| compound | symmetry | case | functional | calculated band-gap energy [eV] | experimental value |
|---|---|---|---|---|---|
| Na3Bi(AsO4)(BO3) | P2_1/m, monoclinic | - | r2SCAN | 4.0 | - |
| BaSrAg2Bi2 | P-3m1, trigonal | - | HSE06 | 0.0 | - |
| Cs2Te5 | C2/m | on the lattice of Rb2Te5 | WC | 0.3 | - |
| Sn4Se3Te | - | 2D sheet, biaxial strain ε∥ = +0.75% | SCAN+rVV10 | 1.2 | - |
| Sn4Si5Ge | Imm2 | - | LDA | 0.0 | - |
| SrScTe3 | C2/m | - | r2SCAN | 1.4 | - |
| C7H7MgNO6 | C2/c | - | HSE06 | 4.9 | - |
| C12H24Cl2CuN4O18Sr2 | P-1, triclinic | - | HSE06 | 3.7 | - |
| Ba6Bi2Te3O18 | Immm, orthorhombic | - | HSE06 | 3.1 | - |
| SbS8Cl3 | P-1, triclinic | - | HSE06 | 3.5 | - |
| Co2AgAl3 | P4/mmm | - | HSE12 | 0.0 | - |
| ZrMnNi4 | F-43m, cubic | - | r2SCAN | 0.0 | - |
| Cs5Br4Cl | I4/mmm, tetragonal | - | HSE06 | 5.6 | - |
| Sc6GeSe5 | C2/m, monoclinic | - | HSE06 | 0.0 | - |
| Sr2Mg3Ga2 | C2/m | - | r2SCAN | 0.0 | - |
| CuNi3O6 | Cmmm, orthorhombic | - | r²SCAN+U | 0.0 | - |
| GaxV1−xN (x = 0.875) | P6_3mc, hexagonal | substitutionally disordered alloy | HSE06 | 2.2 | - |
| SrCePd2Sb2 | P-3m1, trigonal | - | HSE06 | 0.0 | - |
| nevskite (bismuth monoselenide) | - | uniaxial strain ∥ [1-100]: +1.5%, transverse dimensions constant | LDA | 0.0 | - |
| K3CaIrO6 | R-3c, rhombohedral | - | r2SCAN | 0.0 | - |
| SnMo2O8 | P-31c | - | HSE06 | 5.1 | - |
| zincblende cuprous chloride | - | - | HSE06 | 2.4 | band gap 3.4 eV (zincblende) |
| ottemannite Sn2S3 | Pnma | -1% biaxial strain in the (001) plane | SCAN+rVV10 | 0.8 | unstrained Sn2S3 (Pnma): band gap 1.14 eV (powder, optical measurement) |
| CdZnSe2 | Pmn2_1, orthorhombic | - | GW (G0W0@r²SCAN) | 2.1 | CdZnSe2 (alloy, F-43m): band gap 2.1 eV (experimental value quoted from Adachi's 2009 compilation) |